{"compound": "InZrSe2", "space_group": "P-3m1", "method": "r2SCAN+rVV10", "In 5s projected DOS at the Fermi level (states/eV per In atom)": 0.060, "In 5p projected DOS at the Fermi level (states/eV per In atom)": 0.37, "Zr 4d projected DOS at the Fermi level (states/eV per Zr atom)": 0.82, "Se 4p projected DOS at the Fermi level (states/eV per Se atom)": 0.080}
{"compound": "ZnLa2", "space_group": "Cmcm", "method": "r²SCAN", "min. optical phonon freq. at Γ (imag. as negative) [cm⁻¹]": 23.78}
{"compound": "LaY6In", "space_group": "P4/mmm", "method": "r²SCAN", "plasma energy [eV]": 2.13, "root-mean-square Fermi velocity [×10⁵ m/s]": 2.86, "λ × ρ0 [×10⁻¹⁶ Ω m²]": 32.9, "smallest intraband plasma frequency [eV]": 2.01, "largest principal value of ωp [eV]": 2.18, "electrical resistivity times electron mean free path (ρ·λ) for transport along the best axis [×10⁻¹⁶ Ω m²]": 31.1}
{"compound": "Cr2GeO5", "space_group": "P-1", "method": "r2SCAN+U+rVV10", "largest site-resolved magnetic moment [μB]": 2.40, "saturation magnetisation μ_0M_s [T]": 0.00, "energy of the lowest non-ferromagnetic order relative to the ferromagnetic state [meV per magnetic atom]": -21}
{"compound": "Fe2(PO4)Cl", "space_group": "C2/c", "method": "r2SCAN+U", "shear elastic modulus [GPa]": 28.8, "elastic modulus [GPa]": 78.3, "ν": 0.36, "theoretical density [g/cm³]": 3.67, "K [GPa]": 91.4, "universal elastic anisotropy (AU)": 0.75}
{"compound": "Ag2GeTeS2", "space_group": "Imm2", "method": "r2SCAN+SOC", "remark": "The undoped crystal's own electrons and holes change the coefficient by 10 μV/K or more up to 10¹⁸ per cm³ at 600 K and up to 10¹⁹ at 900 K, and the second set's often at heavier doping and lower temperature too. Those values, of which some even have their sign reversed, hang on the gap, and on giving electrons and holes the same relaxation time. r2SCAN usually makes a gap too narrow. HSE06 gives these bands a gap of 0.97 eV", "ratio of electrical conductivity to relaxation time at 300 K without doping [×10¹⁸ per Ω m s]": 0.00042, "ratio of electrical conductivity to relaxation time at 600 K without doping [×10¹⁸ per Ω m s]": 0.070, "ratio of electrical conductivity to relaxation time at 900 K without doping [×10¹⁸ per Ω m s]": 0.55}
{"compound": "ZnIn4Sb4S", "space_group": "R3m", "method": "r²SCAN", "remark": "without LO-TO splitting", "highest phonon wavenumber at q = 0 (without LO–TO splitting) [cm⁻¹]": 299}
{"compound": "Bi3Y–a-HfO2 interface", "method": "r2SCAN with HSE06 band edges", "remark": "a learned potential made the glass; doubtful", "p-type SBH [eV]": 4.13}
{"compound": "Ca4Th3UN8", "space_group": "R-3m", "method": "r²SCAN", "U local moment [μB]": 1.23}
{"compound": "MnAu3Zn4", "space_group": "I4/mmm", "method": "r²SCAN", "manganese 3d occupation number per atom": 5.7, "occupied Mn 3d band centre relative to EF [eV]": -3.57, "gold 5d occupation number per atom": 9.8, "occupied Au 5d band centre relative to EF [eV]": -5.31, "zinc 3d occupation number per atom": 10, "occupied Zn 3d band centre relative to EF [eV]": -7.94}
{"compound": "Mg3Mn2HgS6", "space_group": "P3m1", "method": "HSE06", "remark": "not the ground state", "volume [Å³ per atom]": 23}
{"compound": "Ti3Te2Se2", "space_group": "C2/m", "method": "r²SCAN", "elastic modulus c11 [GPa]": 98.0, "elastic modulus c12 [GPa]": 33.8, "elastic modulus c13 [GPa]": 26.1, "elastic modulus c22 [GPa]": 111, "elastic modulus c23 [GPa]": 27.4, "elastic modulus c33 [GPa]": 98.1}
{"compound": "CaCoPt5Sb", "space_group": "P4/mmm", "method": "r²SCAN", "calculated band gap [eV]": 0.0}
{"compound": "KVO2(SO4)·3H2O", "space_group": "P2_1", "system": "(001) facet, OH termination above O", "method": "r²SCAN", "filled surface-state level above Ev [eV]": 0.35, "direction-averaged surface stress (tensile positive) [N/m]": 0.4}
{"compound": "Co6OF11", "space_group": "C2", "method": "r2SCAN+U shifted to the HSE06 gap", "n at 589 nm along the indicatrix axis 25° from the crystallographic c axis": 1.60, "n (λ = 589 nm, E at 46° to a)": 1.67, "refractive index nb at 589 nm": 1.96}
{"compound": "MgGeTeO6", "space_group": "P-31c", "system": "Mg vacancy", "method": "r2SCAN with HSE06 band edges", "ZPL of the conduction-band-to-defect transition (initial charge state -1) [eV]": 3.00, "Franck-Condon shift dFC for capture of an electron by a center of charge -1 [eV]": 1.26, "avg. phonon energy (e⁻ capture at q = -1) [meV]": 68, "S (Huang–Rhys, lower bound) for e⁻ capture at q = -1": 18.5, "classical ΔEb for nonradiative electron capture at charge -1 [eV]": 0.60, "emission peak energy for radiative electron capture in charge state -1 [eV]": 1.74}
{"compound": "Mn6Ga2C", "space_group": "P4/mmm", "method": "r²SCAN", "λ at the reflectance dip [nm]": 470, "R at the reflectance dip [%]": 45}
{"compound": "Cs3RuOF5", "space_group": "I4mm", "method": "r²SCAN", "calculated band gap [eV]": 1.6}
{"compound": "Cu2FeSiS4", "space_group": "I-42m", "method": "r²SCAN", "critical temperature for antiferromagnetic order [K]": 15, "mean-field transition temperature TMF [K]": 33, "Weiss temperature θW [K]": -60, "experiment": "Cu2FeSiS4 (Pmn21): Néel temperature = 14 K (from the magnetic susceptibility, on a powder), Curie-Weiss temperature = -19.5 K (from the magnetic susceptibility, on a polycrystal)"}
{"compound": "Cs7Au5H2", "space_group": "Immm", "method": "r²SCAN", "principal component of the electric field gradient at the hydrogen site [×10²¹ V/m²]": 1.24, "hydrogen electric field gradient (EFG) asymmetry parameter": 0.05, "absolute value of the nuclear quadrupole coupling constant of hydrogen [MHz]": 0.086, "highest zero-field quadrupole resonance frequency of the H nuclei [MHz]": 0.066}
{"compound": "Ge–Se–S glass (14 at.% Ge, 19 at.% Se and 67 at.% S)", "method": "r2SCAN+rVV10", "remark": "a learned potential made the glass", "cv (harmonic, 500 K) [J/(g K)]": 0.512, "cv (harmonic, 600 K) [J/(g K)]": 0.518}
{"compound": "trigonal BaMg2Sb2(0001)/rhombohedral indium monoselenide (0001) stack", "method": "r2SCAN+rVV10", "separation work [J/m^2]": 0.32, "shortest nearest-neighbor distance across the interface [Å]": 3.06, "interface dipole [eV]": -0.30}
{"compound": "calcium monoselenide (CaSe)", "space_group": "P6_3/mmc", "method": "HSE06", "calculated band gap [eV]": 3.2, "experiment": "CaSe (NaCl type, Fm-3m): band gap = 3.85 eV (single crystal, 2 K, indirect, X conduction band to Γ valence band)"}
{"compound": "Sc7AsS5", "space_group": "Cmcm", "method": "r²SCAN", "volume [Å³ per atom]": 18}